Calculated properties

[r2SCAN+rVV10 with HSE06 band edges] cubic MgAl2O4 (100) covered by face-centered cubic Pt (100), coincidence cell 4 (remark: this method failed a lab check: a barrier's change between two metals on one substrate): electron injection barrier = 3.90 eV, hole injection barrier = 3.37 eV
[DFT-r2SCAN] Al segregated at the SiO2/Si(001) interface on the Si site, roughened interface model, 0.42×10¹⁴ per cm² (remark: a nearly equal site gives another shift; an idealized interface; this method failed its lab check): segregation energy from bulk Si = -0.88 eV
[r2SCAN+rVV10] monoclinic Ca5 Mn1 Se6 (C2/m): rms atomic displacement of calcium per Cartesian direction at 298 K = 0.096 angstrom, rms atomic displacement of manganese per Cartesian direction at 298 K = 0.128 angstrom, rms atomic displacement of selenium per Cartesian direction at 298 K = 0.092 angstrom
[r2SCAN + spin-orbit coupling] NaMgF3 (Pnma), electrons: Seebeck coefficient at 300 K and a carrier concentration of 1e+18 cm⁻³ = -416 μV K⁻¹, Seebeck coefficient at 300 K and a carrier concentration of 1e+19 cm⁻³ = -225 μV K⁻¹, Seebeck coefficient at 300 K and a carrier concentration of 1e+20 cm⁻³ = -74 μV K⁻¹
[GFN1-xTB (tight binding)] monoclinic Ge1 Hf1 N8 Si4 (Pm) (remark: without LO-TO splitting): highest Γ-point phonon frequency = 992 1/cm
[DFT-r2SCAN] monoclinic Al1 Si1 Sr2 (P21/m): worst-axis ρ0λ = 72.0 ×10⁻¹⁶ Ω m²
[DFT-r2SCAN] tetragonal Ag1 In1 S4 Zn2 (I-42m): Ag 4d PDOS per atom integrated over occupied states = 9.8, occupied Ag 4d band center relative to the valence band maximum = -2.71 eV, Zn 3d PDOS per atom integrated over occupied states = 10, occupied Zn 3d band center relative to the valence band maximum = -6.46 eV, In 5s PDOS per atom integrated over occupied states = 0.9, occupied In 5s band center relative to the valence band maximum = -6.86 eV
[r2SCAN with HSE06 band edges] monoclinic Ba1 Mg3 N4 Ti1 (Cm), missing Ti atom (remark: further charges may be stable): E(−4/−3) - E_VBM = 2.37 eV, E_CBM - E(−4/−3) = 0.96 eV
[DFT-r2SCAN] hexagonal N6 Ta1 Y5 (P63/mmc): net magnetic moment μ = 0.00 μB/atom
[DFT-r2SCAN] orthorhombic Au1 Li1 O8 Yb4 (Cmmm): EFG Vzz (Li) = 0.34 ×10²¹ V/m², asymmetry parameter η of the Li EFG tensor = 0.00, unsigned quadrupole coupling constant (QCC) of Li = 0.326 MHz, highest NQR transition frequency for Li = 0.163 MHz
[r2SCAN+rVV10] orthorhombic indium(II) sulfide (Immm): elastic tensor component C11 = 67.7 GPa, elastic tensor component C12 = 19.5 GPa, elastic tensor component C13 = 14.7 GPa, elastic tensor component C22 = 108 GPa, elastic tensor component C23 = 31.8 GPa, elastic tensor component C33 = 85.9 GPa
[DFT-PBEsol] monoclinic Cd3 S1 Se2 Te1 Zn1 (Cm), +1% uniaxial strain along [010]: cell volume per atom = 27.1 Å3/atom
[DFT-r2SCAN] cubic B3 K1 N6 Pb4 (Im-3m): bulk elastic modulus = 79 GPa
[r2SCAN+rVV10] film of cubic TiW (100) [bcc (100)] on cubic HfN (100): work of separation = 5.04 J m-2, minimum distance across the interface d_min = 2.14 angstrom, CPD = 1.63 eV
[DFT-r2SCAN] orthorhombic Ni3 S8 Ta2 (Pbam), (100) surface plane, no spin: γ_surf = 0.24 J m-2
[r2SCAN shifted to the HSE06 gap] orthorhombic Fe2 K1 Se3 (Cmcm): na(589 nm) = 3.33, index of refraction along b at a wavelength of 589 nm = 2.71, refractive index nc at 589 nm = 3.30
[BLYP] KF (Fm-3m) (remark: without LO-TO splitting): highest Γ-point phonon frequency = 162 1/cm; vs experimental value: highest zone-centre phonon = 185.8 cm⁻¹
[r2SCAN+rVV10] monoclinic S3 Sb4 Se3 (P21/m): Sb 5s PDOS per atom integrated over occupied states = 1.9, occupied Sb 5s band center relative to the valence band maximum = -8.22 eV, Sb 5p PDOS per atom integrated over occupied states = 2.4, Se 4p PDOS per atom integrated over occupied states = 4.4, occupied Se 4p band center relative to the valence band maximum = -2.44 eV, S 3p PDOS per atom integrated over occupied states = 4.6
[DFT-r2SCAN] orthorhombic Al3 As1 Ga2 P4 (Imm2), at 2 GPa: lowest zone-center optical phonon frequency (negative if imaginary) = 80.73 1/cm
[revTPSS] cubic Au1 Cu1 Mg1 Sc1 (F-43m): average DOS within approximately ±0.2 eV of the Fermi level = 0.565 states/eV per atom, mean Fermi velocity ⟨vF⟩ = 5.960 10⁵ m/s
[DFT-r2SCAN] tetragonal Sn1 Zr3 (P4/mmm), no spin: density = 7.07 g/cm^3, atomisation energy per atom = 5.44 eV/atom, density of states at the Fermi energy = 1.013 per eV per atom
[DFT-r2SCAN] tetragonal La1 Os2 Si2 Yb1 (P4mm): La 5d PDOS per atom integrated over occupied states = 2.2, occupied La 5d band centre relative to EF = -2.25 eV, La 4f PDOS per atom integrated over occupied states = 0.2, occupied La 4f band centre relative to EF = -1.74 eV, Yb 5d PDOS per atom integrated over occupied states = 1.7, occupied Yb 5d band centre relative to EF = -3.47 eV
[DFT-PBEsol] orthorhombic Cd1 Pb1 Rb2 (Cmcm): cell volume per atom = 41.4 Å3/atom
[DFT-r2SCAN] Th2BeSiC (P21/m): Th-6d N(EF) per eV per Th atom = 0.47, Th-5f N(EF) per eV per Th atom = 0.16, Si-3p N(EF) per eV per Si atom = 0.082, C-2p N(EF) per eV per C atom = 0.086